{"compound": "NH4CoPO4·H2O", "space_group": "No. 31", "method": "r2SCAN+U+rVV10", "cell volume per atom [Å3/atom]": 8.3, "experiment": "volume = 8.44 Å³/atom (293 K, diffraction)"}
{"compound": "Sb2TeS5", "space_group": "Cmcm", "method": "r2SCAN+rVV10", "crystallographic density D_x [g/cm³]": 3.69}
{"compound": "NTa", "space_group": "No. 189", "system": "-1.6% biaxial strain parallel to (0001)", "method": "PBEsol", "min. optical phonon freq. at Γ (imag. as negative) [cm^-1]": 150.7}
{"compound": "Mg6MnSe8", "space_group": "No. 225", "system": "absolute temperature 300 K", "method": "r2SCAN", "lattice heat conductivity [W/(m K)]": 3.7, "lattice thermal conductivity without isotope scattering [W/(m K)]": 3.8, "phonon thermal conductivity κ_ph in grains of size 100 nm [W/(m K)]": 2.7, "lattice thermal diffusivity α_L [mm²/s]": 2.0, "isochoric heat capacity per unit volume [MJ/(m³ K)]": 1.83, "heat-capacity-weighted anharmonic linewidth-to-frequency ratio in percent": 2.1}
{"compound": "SrMgSF2", "space_group": "P4mm", "method": "r2SCAN", "mean net atomic charge of Sr from Bader analysis [e]": 1.59, "mean net atomic charge of Mg from Bader analysis [e]": 1.77, "mean net atomic charge of S from Bader analysis [e]": -1.54, "mean net atomic charge of F from Bader analysis [e]": -0.91}
{"compound": "Al3La2Zn2", "space_group": "No. 12", "method": "r2SCAN", "remark": "metallic, and in good metals electrons carry most of the heat", "B/G": 1.46, "v_l [km s⁻¹]": 4.74, "shear sound velocity [km s⁻¹]": 2.84, "Debye-averaged speed of sound [km s⁻¹]": 3.14, "Debye characteristic temperature [K]": 334, "glass limit of κ_lat [W/(m K)]": 0.74}
{"compound": "InNiTh", "space_group": "No. 189", "system": "(0001) surface, Th3Ni termination above Ni2In3", "method": "r2SCAN", "electron work function [eV]": 3.23}
{"compound": "AuCu4Pd4", "space_group": "No. 139", "method": "r2SCAN", "11 component of the elastic stiffness tensor in Voigt notation [GPa]": 262, "12 component of the elastic stiffness tensor in Voigt notation [GPa]": 98.7, "13 component of the elastic stiffness tensor in Voigt notation [GPa]": 151, "33 component of the elastic stiffness tensor in Voigt notation [GPa]": 217, "44 component of the elastic stiffness tensor in Voigt notation [GPa]": 76.6, "66 component of the elastic stiffness tensor in Voigt notation [GPa]": 22.7}
{"compound": "ordered Mg0.2Hg0.8Se0.2Te0.8", "space_group": "No. 44", "method": "r2SCAN", "min. optical phonon freq. at Γ (imag. as negative) [cm^-1]": 12.01}
{"compound": "CoLa8PdRh2", "space_group": "No. 10", "method": "r2SCAN", "cell volume per atom [Å3/atom]": 32.1}
{"compound": "BeCuInSe4Zn", "space_group": "No. 82", "method": "r2SCAN", "r2SCAN electronic dielectric constant": 7.49}
{"compound": "CaCo4Sn12", "space_group": "No. 204", "method": "r2SCAN", "E_f [eV per atom]": 0.04}
{"compound": "Ti2Nb2GaC3", "space_group": "P63/mmc", "method": "r2SCAN", "E_f [eV per atom]": -0.78}
{"compound": "scacchite (MnCl2)", "space_group": "R-3m", "method": "LAK", "E_f [eV per atom]": -1.78, "experiment": "formation enthalpy = -115.2 kcal/mol (CdCl2 type, 298 K)"}
{"compound": "Ce2RbS8Sb", "space_group": "No. 8", "method": "r2SCAN+rVV10", "formation energy relative to the convex hull [meV per atom]": 4, "cohesive energy E_c [eV per atom]": 4.43, "crystallographic density D_x [g/cm³]": 3.98, "SOC-corrected formation energy [eV per atom]": -1.356}
{"compound": "glassy silicon yttrium oxynitride (Si0.78Y0.22O0.374N1.011)", "method": "r2SCAN+rVV10", "remark": "a learned potential made the glass", "ε_∞": 4.06, "static relative permittivity": 11.3}
{"compound": "Cl9K3Mn2Sr", "space_group": "No. 164", "method": "r2SCAN+U+rVV10 shifted to the HSE06 gap", "optical absorption edge at 1 μm⁻¹ (direct transitions only) [eV]": 5.56, "calculated onset–gap separation (E_onset − E_gap) [eV]": 0.15, "optical absorption edge at 10 μm⁻¹ (direct transitions only) [eV]": 6.13, "α at 589 nm (direct transitions only) [per μm]": 0.00, "theoretical maximum power conversion efficiency of a 0.5 μm thick solar cell from direct absorption [%]": 0.0}
{"compound": "ZrCuInGa", "space_group": "Pmmm", "method": "r2SCAN", "L* (CIELAB colour)": 76, "a*": -2, "yellowness (b*)": -2, "CIELAB chroma C*": 3}
{"compound": "cubic strontium sulfide (100) covered by cubic titanium nitride (100), lattice match 2", "method": "r2SCAN+rVV10 with HSE06 band edges", "remark": "this method failed a lab check: a barrier's change between two metals on one substrate", "Schottky barrier height for electrons [eV]": 0.744, "Schottky barrier height for holes [eV]": 2.67}
{"compound": "C5H4N2O3S2", "space_group": "P-1", "system": "at 4 GPa", "method": "HSE06+D3", "longest N bond length in the first coordination shell [Å]": 1.023, "ΔV/V_0 [%]": -14.47}
{"compound": "CsH2O4P", "space_group": "No. 4", "system": "negative charge carriers (e⁻)", "method": "r2SCAN+SOC", "thermopower S with 1e+18 carriers/cm³ at 900 K [μV K⁻¹]": -541, "thermopower S with 1e+19 carriers/cm³ at 900 K [μV K⁻¹]": -344, "thermopower S with 1e+20 carriers/cm³ at 900 K [μV K⁻¹]": -161}
{"compound": "Au3CuSr2Zn4", "space_group": "No. 115", "method": "r2SCAN", "unscreened Drude plasma frequency ħω_p [eV]": 5.41, "smallest eigenvalue of the unscreened plasma frequency tensor [eV]": 4.30, "energy of the lowest-lying plasmon [eV]": 8.78, "plasmonic quality factor −ε_1/ε_2 at 633 nm": 1.0, "solar-weighted absorptance of an optically thick sample [%]": 27, "visible light transmission (VLT) through a 10 nm film [%]": 29}
{"compound": "Bi3N2Sr9", "space_group": "No. 123", "method": "r2SCAN+rVV10", "principal plasma energy ratio ħω_p,mid/ħω_p,max": 1, "planar-surface α_s [%]": 69, "visible light transmission (VLT) at 200 nm film thickness [%]": 1, "plasmonic quality factor −ε_1/ε_2 at 555 nm": 0.00, "555 nm reflectivity [%]": 33, "555 nm reflectivity contrast between light polarizations [points]": 1}
{"compound": "Al3CaLaO7", "space_group": "No. 35", "method": "r2SCAN", "rms displacement of Al along the a axis at 298 K [Å]": 0.070, "rms vibrational amplitude of Al in the b direction at 298 K [Å]": 0.070, "rms vibrational amplitude of aluminum in the c direction at 298 K [Å]": 0.070, "rms displacement of O along the a axis at 298 K [Å]": 0.102, "rms vibrational amplitude of O in the b direction at 298 K [Å]": 0.104, "rms vibrational amplitude of oxygen in the c direction at 298 K [Å]": 0.084}
{"compound": "ordered MgSe0.8S0.2", "space_group": "No. 71", "system": "absolute temperature 300 K", "method": "r2SCAN", "a-axis lattice thermal conductivity of a single 100 nm grain [W/(m K)]": 3.4, "b-axis κ_ph within one 100 nm crystallite [W/(m K)]": 3.0, "intragranular κ_lat along the c axis (grain size 100 nm) [W/(m K)]": 2.4}
{"compound": "B2Ca3Pd7", "space_group": "No. 166", "method": "r2SCAN", "mean net atomic charge of Ca from Bader analysis [e]": 1.38, "mean net atomic charge of Pd from Bader analysis [e]": -0.63, "mean net atomic charge of B from Bader analysis [e]": 0.12}
{"compound": "AgAuC4F12O12S4", "space_group": "No. 15", "method": "r2SCAN+rVV10", "Ag 4d orbital occupancy per atom": 9.9, "occupied Ag 4d band center relative to the valence band maximum [eV]": -0.61, "Au 5d orbital occupancy per atom": 8.8, "occupied Au 5d band center relative to the valence band maximum [eV]": -4.56, "C 2p orbital occupancy per atom": 1.4, "occupied C 2p band center relative to the valence band maximum [eV]": -8.99}
{"compound": "Be2Ni2RuTm", "space_group": "No. 65", "system": "(201) surface, nonmagnetic calculation", "method": "r2SCAN", "electron work function [eV]": 4.04}
{"compound": "AlV2", "space_group": "No. 139", "method": "TPSS", "cell volume per atom [Å3/atom]": 14.0}
{"compound": "Br2F4Rb2Sn", "space_group": "No. 139", "method": "r2SCAN+rVV10", "calculated minimum direct band gap with spin-orbit coupling [eV]": 3.97}
{"compound": "Si2Te", "space_group": "No. 63", "system": "absolute temperature 600 K", "method": "r2SCAN+rVV10", "median heat-carrier speed in the most thermally conductive direction [km s⁻¹]": 2.4, "τ_median of heat carriers along the axis of largest κ [ps]": 3.7}
{"compound": "C8H15NO6", "space_group": "No. 4", "method": "r2SCAN+rVV10", "hole effective mass along [101] [m₀]": 1.8, "hole effective mass along b [m₀]": 36, "hole effective mass along a direction 25° from [10−1] [m₀]": 42}